1. AlAu in P21/m, No. 11: PBEsol phonon-limited resistivity at 300 K along the best direction 7.13 μΩ cm, ratio of the highest to the lowest resistivity by direction 2.24, phonon-limited resistivity at 77 K by Ziman's formula 2.12 μΩ cm, rise of the phonon-limited resistivity with temperature at 300 K 0.354 % per K, Drude lifetime of the electrons at 300 K 11.5 fs, plasma energy in PBEsol 6.32 eV
2. wurtzite gallium mononitride, migration of the H interstitial, 1+ charge state: CCSD(T) embedded in RPA+ (remark: this method missed its lab check) migration barrier (within the (0 0 1) plane) 1.04 eV
3. CaO8SrW2 in I-4m2, No. 119: r²SCAN calculated band gap 5.0 eV
4. GeN4SnZn2 in I-4, No. 82: r²SCAN (remark: signs depend on the cell's orientation) ions' part of the Pockels coefficient (r51) 0.05 pm/V, ions' part of the Pockels coefficient (r13) -0.02 pm/V, ions' part of the Pockels coefficient (r63) -0.63 pm/V, ions' part of the Pockels coefficient (r41) -0.55 pm/V
5. CsLa2NaTe4 in P2/m, No. 10: vdW-DF3-opt2 hole mass (harmonic mean over directions) 0.482 m_e, shear modulus (Hill average) 14.01 GPa, Young's modulus (Hill average) 35.93 GPa, Poisson's ratio (Hill average) 0.282, longitudinal speed of sound in a polycrystal 3.038 km/s
6. magnesium tin nitride in Pna21, No. 33: r²SCAN electronic permittivity 5.51, lowest optical vibration at Γ 112 cm⁻¹, highest vibration at Γ, with the longitudinal shift 720 cm⁻¹, mean frequency of the polar vibrations 501 cm⁻¹
7. B1 barium monotelluride, (110) biaxial strain, ε = -1.5%: PBEsol volume 41 Å³ per atom; vs expt.: unstrained BaTe (Fm-3m): volume 42.62 Å³/atom (diffraction)
8. Cu4Au5Ge in P4/mmm: r²SCAN colour CIELAB (L*) 86, colour CIELAB (a*) 1, colour CIELAB (b*) 8, colour CIELAB (C*) 8
9. F6MgNi2(110) slab in P42/mnm, No. 136: r2SCAN+U surface energy 0.8 J/m²
10. Al5BaSnSr4 in P-6m2, No. 187: r²SCAN mean Bader basin volume (Ba) 30.2 Å³, mean Bader basin volume (Sr) 22.7 Å³, mean Bader basin volume (Al) 29.3 Å³, mean Bader basin volume (Sn) 60.5 Å³
11. AcK3O6Tl2 in C2/m, No. 12: r²SCAN electron effective mass 0.38 electron masses
12. AgO8Pu2 in C2/m, No. 12: r2SCAN shifted to the HSE06 gap refractive index at long wavelengths 2.56, electronic permittivity 6.57, refractive index at 589 nm 2.60, birefringence at long wavelengths 0.636, birefringence at 589 nm 1.367, onset of direct absorption at 1 per μm 1.76 eV
13. AuGeY in P63mc, No. 186: HSE06 + SOC undoped Seebeck coefficient (a, 300 K) -30 μV/K, undoped Seebeck coefficient (a, 600 K) -24 μV/K, undoped Seebeck coefficient (a, 900 K) -11 μV/K, undoped Seebeck coefficient (c, 300 K) -30 μV/K, undoped Seebeck coefficient (c, 600 K) -32 μV/K, undoped Seebeck coefficient (c, 900 K) -31 μV/K
14. Hg4MgSTe4 in Imm2, No. 44, uniaxially strained by -1% along [001]: N12 energy relative to the unstrained cell 0.243 meV/atom, uniaxial stress, positive in tension -0.211 GPa
15. AlSbY2 in Amm2, No. 38, Sb-121 Mossbauer data: r2SCAN+rVV10 isomer shift against InSb (Sb) 1.77 mm/s, quadrupole coupling (Sb) 3.35 mm/s, field gradient Vzz (Sb) -7.64 ×10²¹ V/m², field gradient's asymmetry (Sb) 0.32
16. GaO3Si in P-31m, No. 162, under +2.25% shear between [1-100] and [0001]: BLYP hole mass (harmonic mean over directions) 0.532 m_e, energy relative to the unstrained cell 0.736 meV/atom, shear stress 0.844 GPa
17. In2SnS5 in P1: PBEsol formation energy -0.4 eV per atom
18. Sn3TeSe2 in Pnma, temperature: 600, carriers: electrons, doping: 19: AMSET, without screening, in r2SCAN with spin-orbit coupling Seebeck coefficient with 10¹⁹ electrons per cm³ at 600 K by AMSET -370 μV/K
19. F5K2MoO in I4mm, No. 107: LDA (remark: doubtful: it includes the strain energy of another functional's geometry) formation energy -2.9 eV per atom
20. RbBaVS4 in P21/m: r2SCAN+rVV10 electrons per atom (filled shells, Rb 4p) 6.0, band centre from the valence band top (filled shells, Rb 4p) -9.88 eV, electrons per atom (filled shells, Ba 5p) 6.0, band centre from the valence band top (filled shells, Ba 5p) -11.93 eV, electrons per atom (filled shells, V 3d) 3.7, band centre from the valence band top (filled shells, V 3d) -2.32 eV
21. LiI(100) [Fm-3m] on top of InP(100) [F-43m]: r2SCAN+rVV10 with HSE06 band edges valence offset (film less substrate) -1.06 eV, conduction offset (film less substrate) 2.52 eV
22. C40 TaSi2 in P6422: OFR2 magnetic moment 0.0 μB per atom
23. InOBr on ZrSeS: HSE06 with r2SCAN's spin-orbit shift calculated lower sheet's gap 1.38 eV, calculated upper sheet's gap 3.65 eV
24. double perovskite Ba2MoNiO6 in Fm-3m, No. 225, temperature: 300, grain: 20: r2SCAN+U (remark: without scattering by spins) lattice thermal conductivity in its best direction at 300 K by the Boltzmann equation in r2SCAN+U 6.56 W/(m K), mean lattice thermal conductivity with one isotope of each element at 300 K by the Boltzmann equation in r2SCAN+U 6.67 W/(m K), lattice thermal conductivity along a at 300 K by the Boltzmann equation in r2SCAN+U 6.56 W/(m K), lattice thermal conductivity along b at 300 K by the Boltzmann equation in r2SCAN+U 6.56 W/(m K), lattice thermal conductivity along c at 300 K by the Boltzmann equation in r2SCAN+U 6.56 W/(m K)
25. Bi4La2Rh in P-4m2, No. 115: r2SCAN+rVV10 electrons per atom (filled shells, La 5d) 2.1, electrons per atom (filled shells, La 4f) 0.2, band centre from the Fermi level (filled shells, La 4f) -1.34 eV, electrons per atom (filled shells, Rh 4d) 8.4, band centre from the Fermi level (filled shells, Rh 4d) -2.27 eV, electrons per atom (filled shells, Bi 6s) 1.7
26. LaNbO4(22-1) [C2/c] on top of RbYS2(0001) [R-3m]: r2SCAN+rVV10 with HSE06 band edges valence offset (film less substrate) -4.46 eV, conduction offset (film less substrate) -2.42 eV
27. Cs2RbRhO2 in Pnnm: HSE06 calculated least direct gap 2.67 eV
28. HILu in R-3m, No. 166: HSE06+D3(BJ) volume 21 Å³ per atom
29. Au4BaSr in P6/mmm, No. 191: r²SCAN unscreened plasma energy of free electrons 4.49 eV, least unscreened plasma energy over polarisations 3.21 eV, lowest plasmon 7.47 eV, plasmonic quality −ε1/ε2 at 633 nm 0.06, sunlight absorbed by an opaque piece 50 %, daylight through a 10 nm film 39 %
30. CsCa(CO3)F in P-62m: r²SCAN electron Frohlich coupling 3.41, electron polaron binding 162 meV, electron polaron mass 1.2 m_e, hole Frohlich coupling 10.2, mean longitudinal polar phonon 45 meV
31. Ag6Sn5Sr3 in Immm, No. 71: r2SCAN+rVV10 shear modulus 26 GPa, Young's modulus 69 GPa
32. HfTi2 in P6/mmm, No. 191, fixed HfZr2 cell: r²SCAN lowest optical phonon at the zone centre (negative if imaginary) 61.80 cm⁻¹